[r2SCAN] Co7Ti4Ge(01-11) (No. 164): γ_surf = 2.36 J/m2
[r2SCAN] YNi3Rh2 (Cmmm): plasma frequency = 4.48 eV, rms electron group velocity at EF = 3.39 ×10⁵ m/s, bulk resistivity × electron mean free path = 9.28 ×10⁻¹⁶ Ω m², minimum plasma frequency = 4.15 eV, plasma frequency along the direction where it is highest = 4.66 eV, ρλ product along the best axis = 7.95 ×10⁻¹⁶ Ω m²
[PBEsol] AlB3N4 (P-43m): νH = 0.196, Vickers hardness HV from an empirical formula = 36.58 GPa, longitudinal wave speed cL in a polycrystal = 13.64 km s⁻¹, speed of sound (shear waves, polycrystal) = 8.393 km s⁻¹, θD from elastic constants = 1444 K
[LAK] chalcopyrite GaAgSe2, external pressure of 6 GPa: volume = 24.0 Å³ per atom [expt.: GaAgSe2 (I-42d) at ambient pressure: volume = 24.26 Å³/atom (diffraction)]